Computed values

## orthorhombic BaMg₄P (space group Cmcm, No. 63)
r²SCAN results
calculated E_gap: 0.0 eV

## α-Li₂O, at p = 10 GPa
GGA-PBE results
calculated E_gap: 5.4 eV
experimental value: Li2O (Fm-3m) at ambient pressure: band gap = 8.0 eV

## Na2SrTa2O7 (space group I4/mmm)
PBE0 results
calculated E_gap: 4.5 eV

## monoclinic SrPb(CO₃)₂ (space group Pm, No. 6)
DD-r2SCANH with spin-orbit coupling results
calculated E_gap: 6.6 eV

## tetragonal Rb₂InBrCl₂ (space group I4/mmm, No. 139)
HSE results
calculated E_gap: 2.6 eV

## tetragonal TlAlSe₂ (space group I4/mcm, No. 140)
DD-RSH-CAM with spin-orbit coupling results
calculated E_gap: 1.0 eV

## TiCl3 (space group P-1)
GGA-PBE results
calculated E_gap: 0.0 eV

## GaP
GGA-PBEsol results
calculated E_gap: 1.5 eV
experimental value: band gap = 2.26 eV (300 K)